With r2SCAN+rVV10, we obtain for C₁₈H₁₆CoN₁₄O₂ in P-1 an energy above the convex hull of 248 meV per atom, a cohesive energy of the solid of 5.01 eV atom⁻¹ and a ρ_calc of 1.75 g/cm³.
When CuMgP (Pnma) is measured, the thermal conductivity is 2.5 W/(m K) (polycrystal, 340 K, less the electrons' part, total conductivity less Wiedemann-Franz part). Calculations on CuMgP in P6₃mc with DFT-r2SCAN yield a frequency of the lowest Γ-point optical mode (negative values denote imaginary frequencies) of 114.7 cm^-1, a κ_l,avg (300 K) of 2.034 W/mK, a κ_L (⊥ c, 300 K) of 1.933 W/mK, a phonon thermal conductivity along the c-axis at 300 K of 2.237 W/mK and a direction-averaged lattice contribution to the thermal conductivity at 300 K with every element isotopically pure of 2.044 W/mK.